NiRu2Al3 in P-3m1, trigonal
functional: DFT-LDA
computed energy gap: 0.00 eV

WMo in P4/nmm, tetragonal
functional: EAM (force field)
V/N: 15.8 Å3/atom

Ti2In5 in P4/mbm, tetragonal
functional: r²SCAN
transport spin polarization (negative if minority spins dominate): 0.0 %
minimum directional plasma frequency: 1.81 eV
maximum plasma frequency over all directions: 2.96 eV
bulk resistivity times mean free path, ρ0λ: 36.0 10⁻¹⁶ Ω m²
ρ0λ along the optimal transport axis: 22.6 10⁻¹⁶ Ω m²
highest ρλ among the transport axes: 51.0 10⁻¹⁶ Ω m²

NbSe2Cl2 in P-1, triclinic
functional: r2SCAN+rVV10
V/N: 23.8 Å3/atom
measured: volume = 23.68 Å³/atom (diffraction)

Bi2Te in P-3m1, trigonal
functional: r2SCAN+rVV10
calculated density: 9.05 g/cm3
energy above the convex hull of competing phases: 148 meV/atom
cohesive energy Ec: 2.54 eV atom⁻¹
Fermi-level density of states: 0.61 per eV per atom

Pb4SCl6 in Imm2, orthorhombic
functional: HSE
computed energy gap: 3.12 eV
measured: optical gap = 2.5 eV (Pb4SeBr6 type, reflection spectra)

CsEuCl3 in Pm-3m
functional: GGA-PBEsol
Hubbard-I promotion energy of an f electron into empty conduction states: 2.8 eV

PdAsSe in P213, cubic
functional: r²SCAN
calculated density: 7.46 g/cm3
energy above the convex hull of competing phases: -48 meV/atom
cohesive energy Ec: 3.55 eV atom⁻¹
Fermi-level density of states: 0.52 per eV per atom
measured: PdAsSe (kalungaite, Pa-3): density = 7.59 g/cm³ (calculated from X-ray cell, natural mineral)

Y2Ga3 in Fdd2, orthorhombic
functional: GGA-PBE
calculated density: 5.92 g/cm3
energy above the convex hull of competing phases: 33 meV/atom
cohesive energy Ec: 3.89 eV atom⁻¹
Fermi-level density of states: 0.71 per eV per atom

Hf3CN in R32, rhombohedral
functional: GGA-PBEsol
E_f: -1.19 eV atom⁻¹

YMgCu4 in F-43m, cubic
functional: r²SCAN
computed energy gap: 0.00 eV

TiBeSi in P-6m2
functional: GGA-PBE
E_f: -0.54 eV atom⁻¹

LiNi2FeO4 in Imma, orthorhombic
functional: r2SCAN+U
remark: the magnetic order is undecided
magnetic moment per atom: 0.62 μB per atom

Li3Ga2 in R-3m, rhombohedral
functional: GGA-PBEsol
V/N: 14.6 Å3/atom
measured: volume = 15.30 Å³/atom (diffraction)

ScHf3Ni2 in Fmm2, orthorhombic
functional: r²SCAN
E_f: -0.27 eV atom⁻¹

alpha-MoB2 in P6/mmm, hexagonal
functional: r²SCAN
V/N: 8.7 Å3/atom
measured: volume = 8.27 Å³/atom (diffraction)

Al2PAs in P-4m2, tetragonal, biaxially strained by -1% in the (001) plane
functional: GGA-PBEsol
polycrystalline longitudinal sound velocity: 6.713 km s⁻¹
polycrystalline shear wave velocity: 3.710 km s⁻¹
Debye temperature ΘD from the average sound velocity: 443.2 K

stannite Cu2HgSnSe4, neutral antisite Se on the Sn sublattice, 32 atoms per supercell
functional: HSE
computed maximum gap around the Fermi energy: 0.662 eV
computed E_LUMO − E_HOMO: 0.662 eV
measured: undoped Cu2HgSnSe4 (tetragonal, I-42m): band gap = 0.17 eV

beta-CdUO4
functional: r2SCAN+rVV10
E_f: -2.68 eV atom⁻¹

alpha-Li2O, under +2.25% shear between [001] and [110]
functional: GGA-PBEsol
lowest optical phonon frequency at Γ (imaginary shown as negative): 425.3 cm^-1

NaPbBiCl6 in P-6
functional: r2SCAN+rVV10
calculated density: 5.10 g/cm3
energy above the convex hull of competing phases: 12 meV/atom
cohesive energy Ec: 3.12 eV atom⁻¹

Lu4CoMnO8 in P2/m, monoclinic
functional: r2SCAN+U
E_f: -3.14 eV atom⁻¹

VWSi4 in Cmmm, orthorhombic
functional: GGA-PBEsol
lowest optical phonon frequency at Γ (imaginary shown as negative): 178.4 cm^-1
EPC constant λ: 0.178
electron mean free path λ (300 K): 13.38 nm

NaLaCu2Sb2 in P-6m2, hexagonal
functional: linear response in r2SCAN
e-ph coupling parameter λ from the r²SCAN meta-GGA: 0.19